Simulation summary

Q: What does r2SCAN meta-GGA give for the (100) facet of double perovskite UMgBa2O6 (top layer a half layer of Ba2O2, then MgUO4, from the bulk band edges)?
A: The surface ionization energy is 4.20 eV.

Q: What does r2SCAN meta-GGA give for La<sub>2</sub>RhPd<sub>3</sub>Ge<sub>4</sub> (lanthanum rhodium palladium germanide) in P-4m2, tetragonal?
A: The width of hyperbolic range is 0.00 eV and the mean interband ε2 from 800 to 2500 nm is 34.

Task: estimate the r2SCAN+rVV10 result for the (100) surface of KNaCdSnS4 in I-4 (7.0 Å film).
Answer: surface ionization energy 6.38 eV

Task: estimate the r2SCAN meta-GGA result for La4Si3 in I-43d.
Answer: interband ε2 (3 eV) 14 and interband ε2 (5 eV) 7.5

Q: What does r2SCAN+rVV10 give for RbTl<sub>3</sub>U<sub>2</sub>Se<sub>6</sub> (rubidium thallium uranium selenide) in C2/m, monoclinic?
A: The mean Bader charge (Rb) is 0.78 e, the mean Bader charge (Tl) is 0.56 e, the mean Bader charge (U) is 1.95 e and the mean Bader charge (Se) is -1.06 e.

Task: estimate the r2SCAN+U result for RbVP<sub>2</sub>O<sub>7</sub> in P2<sub>1</sub>/c, monoclinic.
Answer: mean Bader basin volume (Rb) 25.5 Å³, mean Bader basin volume (V) 8.0 Å³, mean Bader basin volume (P) 2.8 Å³ and mean Bader basin volume (O) 15.6 Å³

Task: estimate the r2SCAN meta-GGA result for SiGe in P3m1 (at 1.5 GPa).
Answer: lowest optical phonon at the zone centre (negative if imaginary) 61.53 cm⁻¹

Q: What does r2SCAN meta-GGA give for intermetallic Y<sub>4</sub>Cu<sub>2</sub>In<sub>5</sub> in P2/m, monoclinic?
A: The nearest neighbours (Cu–Cu) is 2.55 Å, the nearest neighbours (Cu–In) is 2.84 Å, the nearest neighbours (Y–Cu) is 2.91 Å and the nearest neighbours (In–In) is 3.01 Å.

Task: estimate the r2SCAN+rVV10 with HSE06 band edges result for a hexagonal WN(10-10) contact to loellingite FeAs<sub>2</sub>(101) (remark: this method failed a lab check: a barrier's change between two metals on one substrate).
Answer: electron barrier 0.46 eV and hole barrier 0.87 eV

Task: estimate the r2SCAN meta-GGA result for intermetallic V<sub>6</sub>MnAl in Amm2, orthorhombic.
Answer: Curie Weiss temperature -991 K

Q: What does HSE06+D3(BJ) give for InTe in C2/m?
A: The calculated smallest direct gap is 1.333 eV.
In the lab, InTe (I4/mcm) shows a band gap of 0.22 eV (polycrystal, optical absorption).

Task: estimate the r2SCAN meta-GGA result for PrPS in Pnma, orthorhombic.
Answer: vibrational free energy (50 K) 38 meV/atom, vibrational free energy (100 K) 35 meV/atom, vibrational free energy (200 K) 20 meV/atom, vibrational free energy (298 K) -6 meV/atom, vibrational free energy (600 K) -126 meV/atom and vibrational free energy (1000 K) -344 meV/atom